Within ab initio molecular dynamics (r²SCAN, at a learned potential's melting point), SrAg<sub>2</sub>Ge<sub>2</sub> (I4/mmm, #139) is found to have an AIMD enthalpy change on melting of 114.5 kJ/mol, a ΔV<sub>fus</sub>/V<sub>solid</sub> of 10.2 %, a V<sub>solid</sub> at the calculated melting point T<sub>m</sub> (ab initio MD) of 23.08 Å^3/atom, an AIMD liquid density at the calculated melting point of 5.86 g/cm3, a mean atomic D<sub>liq</sub> at the calculated T<sub>m</sub> (ab initio MD) of 1.9 10⁻⁵ cm²/s and an AIMD density of states at the Fermi level of the liquid at the calculated melting point of 0.38 per eV and atom.
Within r²SCAN, Ba<sub>3</sub>Sc<sub>2</sub>F<sub>12</sub> (P4/mbm, #127) is found to have an isochoric molar heat capacity at 50 K of 80 J/(mol K), an isochoric molar heat capacity at 100 K of 192 J/(mol K), an isochoric molar heat capacity at 200 K of 321 J/(mol K), an isochoric molar heat capacity at 298 K of 371 J/(mol K), an isochoric molar heat capacity at 600 K of 410 J/(mol K) and an isochoric molar heat capacity at 1000 K of 418 J/(mol K).
Within r²SCAN, Ba<sub>3</sub>Mg<sub>4</sub>Sn<sub>4</sub> (Immm, #71) is found to have a formation energy relative to the convex hull of 24 meV per atom, a cohesive energy per atom of 2.98 eV per atom, a total density of states (TDOS) at E<sub>F</sub> of 0.11 per eV per atom, a bare electronic specific heat coefficient γ of 2.9 mJ/(mol K²), a theoretical density of 4.83 g/cm3 and a formation energy with SOC of -0.622 eV per atom.
Within r²SCAN+rVV10, FrPd<sub>2</sub>Sb (Pmmn, #59) is found to have a formation energy relative to the convex hull of 0.0 meV per atom, a total density of states (TDOS) at E<sub>F</sub> of 0.42 per eV per atom, a bare electronic specific heat coefficient γ of 4.00 mJ/(mol K²), a theoretical density of 7.86 g/cm3 and a formation energy with SOC of -0.458 eV per atom.
NbAu<sub>2</sub> (P6/mmm, #191) (at p = 4 GPa) was studied in PBEsol+DMFT, where its electronic specific heat coefficient equals 2.310 mJ/(mol K²).
Within r²SCAN+U, CaTi2O4 (Cmcm) is found to have an isochoric molar heat capacity at 50 K of 9.1 J/(mol K), an isochoric molar heat capacity at 100 K of 43.4 J/(mol K), an isochoric molar heat capacity at 200 K of 104.3 J/(mol K), an isochoric molar heat capacity at 298 K of 135.1 J/(mol K), an isochoric molar heat capacity at 600 K of 163.1 J/(mol K) and an isochoric molar heat capacity at 1000 K of 170.1 J/(mol K).
Within r²SCAN, Fe3Cu (Cmmm) is found to have a formation energy relative to the convex hull of 50 meV per atom, a cohesive energy per atom of 4.42 eV per atom, a total density of states (TDOS) at E<sub>F</sub> of 0.45 per eV per atom, a bare electronic specific heat coefficient γ of 4.28 mJ/(mol K²) and a theoretical density of 8.18 g/cm3.
sodium tellurite (Na2TeO3) (P2<sub>1</sub>/c, #14) was studied in r²SCAN, where its isochoric molar heat capacity at 50 K equals 27.6 J/(mol K), its isochoric molar heat capacity at 100 K equals 67.8 J/(mol K), its isochoric molar heat capacity at 200 K equals 106.8 J/(mol K), its isochoric molar heat capacity at 298 K equals 124.2 J/(mol K), its isochoric molar heat capacity at 600 K equals 141.6 J/(mol K) and its isochoric molar heat capacity at 1000 K equals 146.4 J/(mol K).
Within harmonic phonons (r²SCAN+U, with PBEsol+U's Born charges), Cr<sub>8</sub>O<sub>21</sub> (P1, #1) is found to have a r2SCAN+U top-to-bottom frequency ratio of the first phonon gap (1 if gapless) of 1.06, an E<sub>ZPE</sub> (r²SCAN+U) of 80.6 meV per atom, a vibrational contribution to the entropy at T = 298 K from r2SCAN with a Hubbard U correction of 589 J/(mol K), a harmonic isochoric heat capacity at 298 K from r2SCAN with a Hubbard U correction of 505 J/(mol K) and a harmonic volumetric heat capacity at 298 K (r2SCAN+U) of 2.06 MJ/(m³·K). Experiment gives Cr8O21 (P-1) a standard entropy of 512.96 J/(mol K) (298 K).
ThCr2Si2-type BaRu<sub>2</sub>As<sub>2</sub> was studied in r²SCAN, where its formation energy relative to the convex hull equals 0.0 meV per atom, its cohesive energy per atom equals 4.89 eV per atom, its total density of states (TDOS) at E<sub>F</sub> equals 0.34 per eV per atom, its bare electronic specific heat coefficient γ equals 4.00 mJ/(mol K²) and its theoretical density equals 7.56 g/cm3. As measured, it has a Sommerfeld coefficient of 4.9 mJ/(mol K²) (below 8 K, from the heat capacity, on a polycrystal).
Within r²SCAN+rVV10, melt-quenched amorphous Hf<sub>0.89</sub>Al<sub>0.11</sub>O<sub>1.748</sub>N<sub>0.132</sub> (remark: a learned potential made the glass) is found to have a phonon entropy S<sub>ph</sub> (T = 300 K) of 2.37 k_B per atom and a zero point energy E<sub>ZP</sub> of 69.7 meV per atom.
CuAl2 with 3/8 substitution of Cu atoms by Au and 6/16 substitution of Al atoms by Bi was studied in r²SCAN (remark: it fails the test of stability), where its reaction volume change ΔV/V<sub>0</sub> (elements → compound) equals -1.98 %, its formation energy equals 0.00249 eV/atom and its energy above the convex hull of competing phases equals 0.27 eV/atom.
Within r²SCAN, quasi-harmonic to first order, at constant pressure, with the electrons' part, if any, Sr6Mg23Cd (Fm-3m) is found to have a r2SCAN-calculated heat capacity Cp at room temperature of 738 J/(mol K).
Within r²SCAN, Ca<sub>3</sub>Y (P4/nmm, #129) is found to have a formation energy relative to the convex hull of 36 meV per atom, a cohesive energy per atom of 2.56 eV per atom, a total density of states (TDOS) at E<sub>F</sub> of 1.00 per eV per atom, a bare electronic specific heat coefficient γ of 9.48 mJ/(mol K²) and a theoretical density of 2.15 g/cm3.
Within r²SCAN, Pt3AgZn2 (P4/mmm) is found to have a formation energy relative to the convex hull of 10 meV per atom, a cohesive energy per atom of 4.25 eV per atom, a total density of states (TDOS) at E<sub>F</sub> of 0.27 per eV per atom, a bare electronic specific heat coefficient γ of 3.84 mJ/(mol K²), a theoretical density of 15.37 g/cm3 and a formation energy with SOC of -0.407 eV per atom.
Within r²SCAN, Ho<sub>3</sub>Al<sub>2</sub> (P4<sub>2</sub>/mnm, #136) is found to have a formation energy relative to the convex hull of 14 meV per atom, a total density of states (TDOS) at E<sub>F</sub> of 0.65 per eV per atom, a bare electronic specific heat coefficient γ of 7.70 mJ/(mol K²), a theoretical density of 7.23 g/cm3 and a net magnetisation without the 4f contribution of 0.00 μB per formula unit. Measurements on Ho3Al2 (phase not stated) find a density of 7.232 g/cm³ (X-ray density).